Simulation summary

NiCuSn4 (space group P4/mmm), substitutional Cd impurity at the Sn site (CdSn), 1 in every 16 substituted by SOGGA => average DOS within approximately ±0.4 eV of the Fermi level 0.407 states/eV per atom
hcp aluminum (space group P6_3/mmc) by PBEsol => average DOS within approximately ±0.2 eV of the Fermi level 0.410 states/eV per atom, Fermi velocity averaged over the Fermi surface 15.08 10⁵ m/s
Ti2InN (space group P63/mmc), interstitial S by r2SCAN (remark: with the framework broken) => single-atom sulfur binding energy in the host -2.48 eV
Lu2Pt3PdGa2 (space group P3m1) by LDA => ΔE_f -1.04 eV per atom
Mg2GaCr3S8 (space group R-3m) by r2SCAN => mean Mg on-site force constant 114 N/m, mean Ga on-site force constant 110 N/m, mean Cr on-site force constant 192 N/m, mean S on-site force constant 144 N/m
Y16Al15VO48(011) slab (space group P-1) by r2SCAN => E_surf 1.69 J m-2
Ba2Ag4Ga3Sn (space group P-4m2) by r2SCAN => average net Bader charge per Ba atom 1.28 e, average net Bader charge per Ag atom -0.56 e, average net Bader charge per Ga atom -0.06 e, average net Bader charge per Sn atom -0.14 e
Ta2NbVO10 (space group Amm2), neutral Nb on the Ta site (Nb_Ta) (site 1 of 2), periodic cell with 28 atoms by PBEsol => calculated maximum bandgap in the neighbourhood of the Fermi energy 1.919 eV, calculated E_LUMO − E_HOMO 1.919 eV
Ca3Cu8Sn4 (space group P6_3mc) by r2SCAN => 3d-projected electron count per Cu site in the occupied bands 9.8, centre of gravity of the occupied Cu 3d states with respect to the Fermi energy -3.16 eV, 5s-projected electron count per Sn site in the occupied bands 1.6, centre of gravity of the occupied Sn 5s states with respect to the Fermi energy -7.77 eV, 5p-projected electron count per Sn site in the occupied bands 3.8, centre of gravity of the occupied Sn 5p states with respect to the Fermi energy -2.77 eV
BaAl2O4 (space group C2), -3.6% uniaxial strain along [001] by r2SCAN => volume 14.7 Å³ per atom [experiment: unstrained BaAl2O4 (P6322): volume = 14.88 Å³/atom (diffraction)]
AgAuCuSbS4 (space group P222) by HSE06 => calculated energy gap 1.92 eV
BaZnMnF6 (space group P312) by r2SCAN+U => CBM effective mass 0.54 m₀